DFT results

Al
functional: PW91
density of states within about 0.2 eV of the Fermi level: 0.389 states/eV per atom
mean Fermi velocity: 15.01 10⁵ m/s
Drude plasma energy (mean over directions): 12.52 eV
resistivity times mean free path, ρλ (mean over directions): 4.985 10⁻¹⁶ Ω m²
measured: plasma energy 14.9 eV, product of resistivity and mean free path 7.6 10⁻¹⁶ Ω m² (single crystal, by Fuchs' model, residual resistivity against thickness)

rock-salt SiC in Fm-3m
functional: DFT (PBE)
density of states within about 0.2 eV of the Fermi level: 0.139 states/eV per atom

AuCu3-type YIn3 in Pm-3m, at 2 GPa
functional: DFT (PBEsol)
density of states within about 0.2 eV of the Fermi level: 0.442 states/eV per atom
Drude plasma energy (mean over directions): 6.480 eV
resistivity times mean free path, ρλ (mean over directions): 10.79 10⁻¹⁶ Ω m²

YCo2B2 in I4/mmm
functional: r²SCAN+rVV10
density of states within about 0.2 eV of the Fermi level: 0.308 states/eV per atom

AlCu3 in P-6m2, on the lattice of NiCu3
functional: DFT (PBE)
density of states within about 0.2 eV of the Fermi level: 0.262 states/eV per atom
mean Fermi velocity: 7.943 10⁵ m/s

beta-MgPd3 in Pm-3m
functional: DFT (PBE)
density of states within about 0.2 eV of the Fermi level: 0.976 states/eV per atom
mean Fermi velocity: 3.050 10⁵ m/s

BaPbSO6 in F-43m, #216
functional: DFT (PBE)
density of states within about 0.2 eV of the Fermi level: 1.323 states/eV per atom

fluorite-type PtGa2 in Fm-3m, #225
functional: DFT (PBEsol)
density of states within about 0.2 eV of the Fermi level: 0.377 states/eV per atom
mean Fermi velocity: 10.58 10⁵ m/s
Drude plasma energy (mean over directions): 8.263 eV
resistivity times mean free path, ρλ (mean over directions): 8.078 10⁻¹⁶ Ω m²

collapsed tetragonal CaFe2As2 in I4/mmm
functional: vdW-DF
density of states within about 0.2 eV of the Fermi level: 0.636 states/eV per atom

ordered Zr0.5Ti0.5N in R-3m, #166
functional: SCAN
density of states within about 0.2 eV of the Fermi level: 0.392 states/eV per atom
mean Fermi velocity: 6.841 10⁵ m/s

Zr2Ni (101) surface in I4/mcm, #140, 10.0 Å thick layer
functional: DFT (PBE)
density of states within about 0.2 eV of the Fermi level: 1.139 states/eV per atom

body-centered tetragonal In, +0.5% isotropic strain within the (001) plane
functional: DFT (r2SCAN)
density of states within about 0.2 eV of the Fermi level: 0.432 states/eV per atom
mean Fermi velocity: 15.72 10⁵ m/s
Drude plasma energy (mean over directions): 10.85 eV
Drude plasma energy (in the basal plane): 11.08 eV
Drude plasma energy (along c): 10.37 eV
resistivity times mean free path, ρλ (mean over directions): 7.060 10⁻¹⁶ Ω m²
measured: unstrained In (I4/mmm): plasma energy 10.9 eV (unrestricted Drude plus two-Lorentz fit)

In2Cu in P-3m1, #164
functional: DFT (LDA)
density of states within about 0.2 eV of the Fermi level: 0.358 states/eV per atom

ScRh3B in Pm-3m
functional: DFT (PBEsol)
density of states within about 0.2 eV of the Fermi level: 0.627 states/eV per atom
shear modulus (Hill average): 109.2 GPa
Young's modulus (Hill average): 280.9 GPa
elastic constant C11: 434.2 GPa
elastic constant C12: 110.8 GPa
elastic constant C44: 83.62 GPa

NbGa3 in I4/mmm, #139, +1.5% isotropic strain within the (001) plane
functional: DFT (PBEsol)
density of states within about 0.2 eV of the Fermi level: 0.163 states/eV per atom
mean Fermi velocity: 3.361 10⁵ m/s
Drude plasma energy (mean over directions): 2.223 eV
Drude plasma energy (in the basal plane): 2.183 eV
Drude plasma energy (along c): 2.302 eV
resistivity times mean free path, ρλ (mean over directions): 46.25 10⁻¹⁶ Ω m²

MoRuN in P4/nmm, on the lattice of TaRuN
functional: DFT (r2SCAN)
density of states within about 0.2 eV of the Fermi level: 0.840 states/eV per atom
Drude plasma energy (mean over directions): 5.168 eV
Drude plasma energy (in the basal plane): 5.993 eV
Drude plasma energy (along c): 2.882 eV
resistivity times mean free path, ρλ (mean over directions): 7.621 10⁻¹⁶ Ω m²
resistivity times mean free path, ρλ (in the basal plane): 5.886 10⁻¹⁶ Ω m²

Pd3Cu3Sn2 in P-6m2, #187
functional: DFT (PBEsol)
density of states within about 0.2 eV of the Fermi level: 0.408 states/eV per atom
shear modulus (Hill average): 47.19 GPa
Young's modulus (Hill average): 128.3 GPa
elastic constant C11: 200.3 GPa
elastic constant C12: 122.6 GPa
elastic constant C13: 118.3 GPa

TiPt2 in Cmmm
functional: DFT (PBEsol)
remark: doubtful
density of states within about 0.2 eV of the Fermi level: 0.895 states/eV per atom
largest spin moment on one atom: 0.288 μB

fluorite-type PtSn2 in Fm-3m, +3% uniaxial strain along [111], other dimensions held
functional: DFT (LDA)
density of states within about 0.2 eV of the Fermi level: 0.368 states/eV per atom
mean Fermi velocity: 8.669 10⁵ m/s

PtNiSe2, sheet, 2L, parallel, top-layer Se over bottom-layer Ni
functional: DFT (LDA)
density of states within about 0.2 eV of the Fermi level: 0.637 states/eV per atom

CaNi2P2 in I4/mmm, #139
functional: DFT (PBEsol)
density of states within about 0.2 eV of the Fermi level: 0.427 states/eV per atom
Drude plasma energy (mean over directions): 4.680 eV
Drude plasma energy (in the basal plane): 4.305 eV
Drude plasma energy (along c): 5.351 eV
resistivity times mean free path, ρλ (mean over directions): 12.13 10⁻¹⁶ Ω m²
resistivity times mean free path, ρλ (in the basal plane): 13.71 10⁻¹⁶ Ω m²

SrAg2Ge2 in I4/mmm
functional: DFT (PBEsol)
density of states within about 0.2 eV of the Fermi level: 0.301 states/eV per atom
shear modulus (Hill average): 36.69 GPa
Young's modulus (Hill average): 94.25 GPa
elastic constant C11: 127.9 GPa
elastic constant C12: 24.22 GPa
elastic constant C13: 58.04 GPa

Cu, P = 1.5 GPa
functional: DFT (PBE)
density of states within about 0.2 eV of the Fermi level: 0.296 states/eV per atom
mean Fermi velocity: 10.93 10⁵ m/s
Drude plasma energy (mean over directions): 9.124 eV
resistivity times mean free path, ρλ (mean over directions): 6.491 10⁻¹⁶ Ω m²
measured: Cu (Fm-3m) at ambient pressure: plasma energy 9.3 eV (bulk)

ScAg2Al in Fm-3m, on the lattice of LiAg2Al
functional: DFT (PBEsol)
density of states within about 0.2 eV of the Fermi level: 0.356 states/eV per atom
mean Fermi velocity: 6.136 10⁵ m/s